First-principles data

Crystal  Space group  Theory  Remark  Volume per atom [A^3/atom]  measured
pyrite-type MnTe2  Pa-3  PBE+D3  D3 may have made this false  22.3  volume 27.89 Å³/atom (diffraction)